DFT results

r²SCAN+rVV10 predicts that Ba₃MnUS₆ (space group R3̄c, no. 167) (remark: without LO-TO splitting) has a highest Γ-point phonon frequency of 319 cm⁻¹. hybrid DFT (HSE06) predicts that YNiHgGe₂ (space group I4̄m2, no. 119) (under biaxial strain of +2.25% in the (001) plane) (remark: without LO-TO splitting) has a highest Γ-point phonon frequency of 279 cm⁻¹. WC predicts that ordered ZnS₀.₂₅Se₀.₅Te₀.₂₅ (space group Pmm2, no. 25) (remark: without LO-TO splitting) has a highest Γ-point phonon frequency of 300 cm⁻¹. r²SCAN+U gives NiInTeO₆ (space group P4₂nm, no. 102) (remark: without LO-TO splitting) a highest Γ-point phonon frequency of 747 cm⁻¹. hybrid DFT (HSE06) gives ordered Ba₀.₅Sr₀.₅MoO₄ (space group Pm, no. 6) ((100)-plane biaxial strain: +1.6%, cell clamped out of plane) (remark: without LO-TO splitting) a highest Γ-point phonon frequency of 952 cm⁻¹. As measured, unstrained Ba0.5Sr0.5MoO4 (alloy, I41/a) has a highest zone-centre phonon of 892 cm⁻¹ (FT-Raman). r²SCAN+U predicts that Ag₂MgFeF₇ (space group Imma, no. 74) (remark: has imaginary modes; without LO-TO splitting) has a highest Γ-point phonon frequency of 563 cm⁻¹. r²SCAN+rVV10 gives LaScSe₃ (space group Pnma, no. 62) (remark: without LO-TO splitting) a highest Γ-point phonon frequency of 312 cm⁻¹. DFT (r2SCAN) gives chalcopyrite CdSiAs2 (space group I-42d) (remark: without LO-TO splitting) a highest Γ-point phonon frequency of 386 cm⁻¹. r²SCAN+U gives GaCrSnO6 (space group P42nm) (remark: without LO-TO splitting) a highest Γ-point phonon frequency of 774 cm⁻¹. DFT-PBEsol predicts that Nb₄C₃N (space group P4/mmm, no. 123) (remark: without LO-TO splitting) has a highest Γ-point phonon frequency of 624 cm⁻¹. DFT (r2SCAN) gives ordered Ga₀.₇₅Al₀.₂₅P₀.₂₅Sb₀.₇₅ (space group Cm, no. 8) (under biaxial strain of +1% in the (010) plane) (remark: without LO-TO splitting) a highest Γ-point phonon frequency of 377 cm⁻¹. DFT (r2SCAN) predicts that Gd4PtHg2Ga (space group Pmmm) (-2.25% uniaxial strain along [010]) (remark: without LO-TO splitting) has a highest Γ-point phonon frequency of 149 cm⁻¹. DFT (r2SCAN) predicts that Ga4N3P (space group P3m1) (remark: without LO-TO splitting) has a highest Γ-point phonon frequency of 668 cm⁻¹. optB86b-vdW gives MnZnSe₂ (space group P4̄m2, no. 115) (remark: not the ground state; without LO-TO splitting) a highest Γ-point phonon frequency of 230 cm⁻¹. PET-OMat-S (machine-learned potential) gives PdIrGe (space group P6₃mc, no. 186) (remark: without LO-TO splitting) a highest Γ-point phonon frequency of 231 cm⁻¹. DFT (r2SCAN) gives orthorhombic lanthanum ytterbium oxide (space group Pnma, no. 62) (remark: without LO-TO splitting) a highest Γ-point phonon frequency of 611 cm⁻¹.